Calculated properties

With r2SCAN+rVV10, we obtain for TlPb2PuBr8 (P2/m) a mean atomic volume of 37 Å^3/atom.
Calculations on Tm2In (P6_3/mmc) with r2SCAN yield a mean atomic volume of 27 Å^3/atom. Experiment gives it a volume of 26.58 Å³/atom (diffraction).
With r2SCAN, we obtain for Mg2PdSi (R3m) a mean atomic volume of 18 Å^3/atom.
Calculations on KLiBe2Bi2 (P-3m1) with r2SCAN yield a mean atomic volume of 23 Å^3/atom.
Calculations on Cs2Hg3I8 (Cm) with BEEF-vdW yield a mean atomic volume of 53 Å^3/atom. Experiment gives it a volume of 45.23 Å³/atom (294 K, diffraction).
Calculations on Ga2Al2Sn (I4/mmm) with r2SCAN yield a mean atomic volume of 20 Å^3/atom.